Computed values

triclinic C10H8N4 (#2) / r2SCAN with spin–orbit coupling / r2SCAN gap with SOC: 1.90 eV
tetragonal Sr2GaNbO6 (#87) / r2SCAN with spin–orbit coupling / r2SCAN gap with SOC: 3.86 eV; vs measured: band gap 3.8 eV (powder, diffuse reflectance)
monoclinic C10H13N5O4 (#4) / r2SCAN with spin–orbit coupling / r2SCAN gap with SOC: 3.85 eV
monoclinic C14H10Cl2Fe2O4Si (#15) / r2SCAN with spin–orbit coupling / r2SCAN gap with SOC: 3.40 eV